{"formula": "AlPuF6", "sg": "Fm-3m, cubic", "xc": "r2SCAN+U", "volume per atom [Å³ per atom]": 17.2}
{"formula": "C9H7CrNO3", "sg": "P-1, triclinic", "experimental value": "volume = 10.85 Å³/atom (150 K, diffraction)", "xc": "r2SCAN+rVV10", "volume per atom [Å³ per atom]": 10.2}
{"formula": "Sr3Nb4O12", "sg": "Im-3, cubic", "xc": "r2SCAN", "volume per atom [Å³ per atom]": 13.4}
{"formula": "chalcopyrite MgSiP2", "sg": "I-42d, tetragonal", "experimental value": "volume = 20.65 Å³/atom (diffraction)", "xc": "PET-MAD-S 1.6 (machine-learned potential)", "volume per atom [Å³ per atom]": 21.0}
{"formula": "SrCa3Rh2Ag2N2", "sg": "Fmmm, orthorhombic", "xc": "r2SCAN+SOC", "volume per atom [Å³ per atom]": 19.9}
{"formula": "K6Cu5O6", "sg": "Cmmm, orthorhombic", "xc": "r2SCAN+U", "volume per atom [Å³ per atom]": 19.5}
{"formula": "NbMo3Se7Te", "sg": "P3m1, trigonal", "xc": "r2SCAN+D3(BJ)", "volume per atom [Å³ per atom]": 21.4}
{"formula": "LiGe2P3", "sg": "Cc, monoclinic", "xc": "r2SCAN", "volume per atom [Å³ per atom]": 20.2}
{"formula": "AgCd2GaS4", "sg": "Pm, monoclinic", "experimental value": "AgCd2GaS4 (Pmn21): volume = 23.30 Å³/atom (293 K, diffraction)", "xc": "PBEsol", "volume per atom [Å³ per atom]": 23.2}
{"formula": "AgWO4", "sg": "P2/c, monoclinic", "xc": "r2SCAN", "volume per atom [Å³ per atom]": 12.6}
{"formula": "C16H10HgN4S4", "sg": "C2", "experimental value": "volume = 12.51 Å³/atom (105 K, diffraction)", "xc": "rVV10", "remark": "doubtful: the cell isn't fully relaxed", "volume per atom [Å³ per atom]": 12.3}
{"formula": "MnFe5Pd2", "sg": "Pmmm, orthorhombic", "xc": "vdW-DF2", "volume per atom [Å³ per atom]": 14.2}
{"formula": "BaBi2O6", "sg": "P-31m, trigonal", "xc": "LDA", "volume per atom [Å³ per atom]": 17.2}
{"formula": "Nb5Fe", "sg": "P4/mmm, tetragonal", "xc": "r2SCAN", "volume per atom [Å³ per atom]": 16.9}
{"formula": "RhZn3Ga", "sg": "P213", "xc": "r2SCAN", "volume per atom [Å³ per atom]": 14.2}
{"formula": "Ti4ZnB6", "sg": "P-6m2, hexagonal", "xc": "r2SCAN", "volume per atom [Å³ per atom]": 10.1}
{"formula": "rock-salt LaN", "sg": "Fm-3m", "experimental value": "volume = 18.50 Å³/atom (diffraction)", "xc": "r2SCAN", "volume per atom [Å³ per atom]": 18.7}
{"formula": "HfNiGa", "sg": "P-62m, hexagonal", "xc": "PBEsol", "volume per atom [Å³ per atom]": 14.9}
{"formula": "C8H10Cu2I3NO2", "sg": "P-1, triclinic", "xc": "r2SCAN+rVV10", "volume per atom [Å³ per atom]": 13.4}
{"formula": "Ba8Ga7", "sg": "P213", "xc": "r2SCAN", "volume per atom [Å³ per atom]": 36.8}
{"formula": "Rh4Pt5Cu", "sg": "P4/mmm, tetragonal", "xc": "r2SCAN", "volume per atom [Å³ per atom]": 14.4}
{"formula": "Ti4MoCN2", "sg": "P-6m2, hexagonal", "xc": "GFN1-xTB (tight binding)", "volume per atom [Å³ per atom]": 11.9}
{"formula": "MoP", "sg": "Pnma, orthorhombic", "experimental value": "MoP (P-6m2): volume = 14.35 Å³/atom (diffraction)", "xc": "r2SCAN", "volume per atom [Å³ per atom]": 14.5}
{"formula": "Cu3Si", "sg": "Fm-3m, cubic", "xc": "r2SCAN", "volume per atom [Å³ per atom]": 11.7}